Benchmark for PuZn2 (Fd-3m)

Volume. Measurements give 19.47 Å³/atom (diffraction). Calculations give 19.56 Å³/atom with HSE06, 18.99 Å³/atom with PET-OMat-S (machine-learned potential), 17.79 Å³/atom with PBEsol, 18.79 Å³/atom with r²SCAN, 18.68 Å³/atom with mBEEF, 19.55 Å³/atom with HSE12, 19.16 Å³/atom with SevenNet-0 (machine-learned potential), 19.09 Å³/atom with MACE-MPA-0 (machine-learned potential) and 16.98 Å³/atom with LDA.

Lattice constant a. Measurements give 7.747 Å (Cu2Mg type, Zn-rich limit). Calculations give 7.53 Å with PBEsol.

Density. In the lab it is 10.54 g/cm³ (Cu2Mg type, X-ray density). Calculations give 11.66 g/cm³ with PBEsol and 11.04 g/cm³ with r²SCAN.